First-principles data

formula & space group & case & lab value & functional & remark & result \\
\hline
senarmontite (diantimony trioxide) & - & - & - & r2SCAN with spin-orbit coupling & - & VBM spin splitting (r2SCAN) 0.000 meV; valence-band-edge Rashba constant calculated with r²SCAN 0.00 eV Å; CBM split-off energy calculated with r²SCAN 0.110 eV; r²SCAN spin-splitting energy ΔE at the CBM 0.000 meV; Rashba parameter at the conduction band minimum (r2SCAN) 0.00 eV Å \\
LuIn3 & Pm-3m & - & - & PET-OMAD-S (machine-learned potential) & without LO-TO splitting & ω_max(Γ) 136 1/cm \\
CaMnCr2O6 & Amm2 & - & - & DFT-PBEsol & - & site magnetic moment (max.) 2.34 μ_B; magnetic polarization J 0.30 T; energy by which FM order is favored over the best competing order -128 meV per magnetic atom \\
YZnSb2 & P4/nmm & spin-paired calculation & - & DFT (r2SCAN) & - & enthalpy of formation -0.57 eV/atom \\
GaP (gallium monophosphide) & - & (001) biaxial strain, ε∥ = +1.5%, ε⊥ = 0 & unstrained GaP (F-43m): smallest direct gap = 2.78 eV (E0 end point of the alloy series) & GW (G0W0 from PBEsol) & - & calculated min. direct gap 2.405 eV \\
LaRh2In & Fm-3m & - & - & DFT-PBE & - & B0 110 GPa \\
Ra2Pd2Cd & Immm & - & - & DFT (r2SCAN) & - & electron-phonon resistivity at 300 K 61.1 μΩ cm \\
beta-Y2Si2O7 & C2/m & -1.6% biaxial strain in the (100) plane & - & DFT-PBE & - & calculated min. direct gap 4.856 eV \\
Rb2(CO2)2(C2O4) & C2/m & - & - & hybrid DFT (HSE06) & without LO-TO splitting & ω_max(Γ) 2427 1/cm \\
CuGaS2 & Pmc21 & - & - & DFT (r2SCAN) & - & energy required to release solid S 1.25 eV/atom; relative mass loss Δm/m0 for the first S removal step 21.7 % \\
CaO (calcia) & - & - & density = 3.4 g/cm³ (298 K), cohesive energy = 1062 kJ/mol (heats of formation) & r2SCAN+rVV10 & - & mass density 3.41 g/cm3; energy above the convex hull of competing phases -976 meV per atom; atomisation energy per atom 5.81 eV/atom \\
Sr2PdO3 & Immm & - & - & DFT (r2SCAN) & - & enthalpy of formation -2.29 eV/atom \\